## Ca3Al2P4 (space group C2/c, monoclinic), at T = 600 K
r2SCAN meta-GGA results
phonon thermal conductivity along the a axis: 1.4 W/(m·K)
κ_L along b: 1.4 W/(m·K)
lattice thermal conductivity κ_l in the c direction: 1.3 W/(m·K)

## C10H18CaO5 (space group P-1, triclinic), electron carriers
HSE06 + SOC results
remark: The electrons are so heavy that they may hop rather than move in bands, which the calculation assumes
Seebeck coefficient at 900 K and a carrier concentration of 1e+18 cm⁻³: -776 μV/K
Seebeck coefficient at 900 K and a carrier concentration of 1e+19 cm⁻³: -578 μV/K
Seebeck coefficient at 900 K and a carrier concentration of 1e+20 cm⁻³: -380 μV/K
Seebeck coefficient at 900 K and a carrier concentration of 1e+21 cm⁻³: -182 μV/K

## CaLaSi2(001) surface (space group Cmcm, orthorhombic), 16.4-Å-thick slab
HSE06 hybrid DFT results
remark: doubtful: it includes the strain energy of another functional's geometry
surface energy: 0.99 J/m2

## Ce2C2Cl (space group C2/c)
r2SCAN meta-GGA results
PDOS(E_F) of cerium 5d orbitals per eV per atom of Ce: 0.13
PDOS(E_F) of cerium 4f orbitals per eV per atom of Ce: 0.99
PDOS(E_F) of carbon 2p orbitals per eV per atom of C: 0.078
PDOS(E_F) of chlorine 3p orbitals per eV per atom of Cl: 0.011

## Mg3Zn2S3Se2 (space group R3m, rhombohedral), -0.75% [1-100] uniaxial strain
r2SCAN meta-GGA results
lowest q = 0 optical phonon frequency ν_opt (minus sign if imaginary): 34.62 cm-1

## ScV2O4 (space group I41/amd, tetragonal)
r2SCAN+U results
mean atomic volume: 11.3 Å3/atom

## AgCuInGaTe4 (space group I-4, tetragonal), Te-site F (F_Te), growth conditions most conducive to defect formation
r2SCAN+rVV10 with HSE06 band edges results
E_f(q = +1, E_F = E_VBM): 1.36 eV
E_f(q = -1, E_F = E_VBM): 2.40 eV

## Cr2Ti7O17 (space group P-1, triclinic)
r2SCAN+U results
Pugh's ductility index (B/G): 1.87
longitudinal elastic wave velocity (v_l): 9.11 km s⁻¹
transverse speed of sound: 5.09 km s⁻¹
average sound velocity: 5.67 km s⁻¹
T_Debye: 773 K
theoretical minimum κ_L: 2.3 W/(m·K)

## monoclinic InSe (space group C2/m), electrons
HSE06 + SOC results
Seebeck coefficient at 600 K and a carrier concentration of 1e+18 cm⁻³: -530 μV/K
Seebeck coefficient at 600 K and a carrier concentration of 1e+19 cm⁻³: -336 μV/K
Seebeck coefficient at 600 K and a carrier concentration of 1e+20 cm⁻³: -170 μV/K
Seebeck coefficient at 600 K and a carrier concentration of 1e+21 cm⁻³: -87 μV/K

## Sc2ZrCo3 (space group P4/mmm)
HSEsol results
calculated energy gap: 0.00 eV

## berlinite (AlPO4) (space group P3121), at 300 K
r2SCAN meta-GGA results
cubic anharmonic force as a percentage of the harmonic force at classical thermal displacements: 13

## ZnIn2SnSb4 (space group I-42m, tetragonal), hole-type charge carriers
HSE06 + SOC results
Seebeck coefficient at 900 K and a carrier concentration of 1e+18 cm⁻³: -76 μV/K
Seebeck coefficient at 900 K and a carrier concentration of 1e+19 cm⁻³: 245 μV/K
Seebeck coefficient at 900 K and a carrier concentration of 1e+20 cm⁻³: 172 μV/K

## SrVO3 (space group P21/m, monoclinic)
r2SCAN+U results
RMS atomic displacement (Sr, a axis, 298 K): 0.100 angstrom
√⟨u_b²⟩ of Sr at 298 K: 0.078 angstrom
u_rms of Sr along c at 298 K: 0.093 angstrom
RMS atomic displacement (V, a axis, 298 K): 0.080 angstrom
√⟨u_b²⟩ of V at 298 K: 0.069 angstrom
u_rms of V along c at 298 K: 0.078 angstrom

## CoSnBr6 (space group C2/c)
r2SCAN+U+rVV10 results
conduction-band effective mass: 3.00 m₀

## CsLaS2 (space group R-3m, rhombohedral)
Boltzmann equation in r2SCAN results
relative coherence contribution to the lattice thermal conductivity at 300 K (BTE, r2SCAN): 1.98 %
κ_L anisotropy (max/min) at 300 K from the r²SCAN phonon BTE: 1.55
minimum principal component of κ_ph(300 K) from the BTE at the r²SCAN level: 2.04 W/(m·K)
average frequency-normalised phonon broadening at 300 K at the r2SCAN level: 1.8 %
Tr(κ_L)/3 (r2SCAN, T = 300 K): 2.79 W/(m·K)

## Zr2Pd3Al (space group P63/mmc)
r2SCAN meta-GGA results
ε″ (interband, 3 eV): 12
ε″ (interband, 5 eV): 7.1

## ordered SnTe0.2Se0.8 (space group C2/m, monoclinic)
r2SCAN+rVV10 results
bulk modulus B: 53 GPa

## InGaZnO4 (space group P2/m, monoclinic), In-site Hf complexed with a Ga-site vacancy (Hf_In–V_Ga), ordered alloy
PBE0 results
remark: the host may rearrange around Hf_In–v_Ga(+1); Hf_In–v_Ga can rearrange into a lower defect; the host may rearrange around v_Ga(0); v_Ga can rearrange into a lower defect
binding energy of the complex for Hf_In[+] + V_Ga[0] ⇌ (Hf_In-V_Ga)[+] (> 0 is attractive): 0.17 eV

## baddeleyite-type HfO2, Hf-site In complexed with Hf-site La (In_Hf–La_Hf)
HSE06 hybrid DFT results
remark: the host may rearrange around In_Hf–La_Hf(+2); the host may rearrange around In_Hf(+1); the host may rearrange around La_Hf(+2)
binding energy of the complex for Fermi level at the host's own trapped hole's level (> 0 is attractive): 0.89 eV

## Nb6VAu (space group Cmmm, orthorhombic)
r2SCAN meta-GGA results
bare intraband plasma frequency ħω_p: 4.17 eV
unscreened plasma energy (minimum over polarisation directions): 3.48 eV
energy of the lowest plasmon mode: 13.11 eV
plasmonic figure of merit −ε′/ε″ at 633 nm: 0.41
solar absorptance at zero transmittance: 31 %
fraction of daylight transmitted by a 10-nm-thick film: 18 %

## MgFeAl6Si2O12(BO3)2 (space group Pmc21, orthorhombic)
r2SCAN+U shifted to the HSE06 gap results
direct absorption onset at α = 1 μm⁻¹: 6.24 eV
calculated onset–gap separation (E_onset − E_gap): 2.36 eV
direct absorption onset at α = 10 μm⁻¹: 7.64 eV
α_direct at λ = 589 nm: 0.00 per μm
theoretical maximum power conversion efficiency of a 0.5 μm thick solar cell from direct absorption: 0.0 %

## Ag3AlF6 (space group C2/m)
r2SCAN meta-GGA results
elastic tensor component C11: 97.6 GPa
elastic tensor component C12: 56.4 GPa
elastic tensor component C13: 91.1 GPa
elastic tensor component C22: 74.9 GPa
elastic tensor component C23: 51.6 GPa
elastic tensor component C33: 153 GPa

## Li3Mn2NpS6 (space group C2/m, monoclinic)
r2SCAN meta-GGA results
mean atomic volume: 18.1 Å3/atom

## MoV2S6 (space group R-3, rhombohedral)
r2SCAN-L results
remark: doubtful: it includes the strain energy of another functional's geometry
formation energy: -0.90 eV per atom

## C4H12N2O6V2 (space group P21/c)
r2SCAN+U+rVV10 results
formation energy: -0.85 eV per atom

## MnP-type RhAs
r2SCAN meta-GGA results
number of 4d electrons per rhodium atom in filled states: 8.2
occupied Rh 4d band center relative to the Fermi level: -3.30 eV
number of 4s electrons per arsenic atom in filled states: 1.6
occupied As 4s band center relative to the Fermi level: -12.29 eV
number of 4p electrons per arsenic atom in filled states: 3.3
occupied As 4p band center relative to the Fermi level: -4.92 eV

## Ba4AlGe3 (space group Pmm2, orthorhombic)
r2SCAN meta-GGA results
DOS at the Fermi level: 0.28 per eV per atom

## Ca5VN5 (space group Pbcm, orthorhombic)
r2SCAN meta-GGA results
calculated energy gap: 2.23 eV

## La2H2TeS (space group P-3m1, trigonal)
r2SCAN meta-GGA results
formation energy: -1.65 eV per atom

## MnF3 (space group C2/c, monoclinic)
r2SCAN+U results
mean atomic volume: 12.7 Å3/atom
measured: volume 12.55 Å³/atom (diffraction)

## Cu2ZnSnSe3S (space group P1, triclinic), S-site F (F_S), growth conditions most conducive to defect formation
r2SCAN with HSE06 band edges results
remark: further charges may be stable
formation energy ΔE_f with the Fermi level at the center of the bandgap: 1.24 eV

## HfRhGe (space group Pnma, orthorhombic)
r2SCAN meta-GGA results
N(E_F) with SOC: 0.64 per eV per atom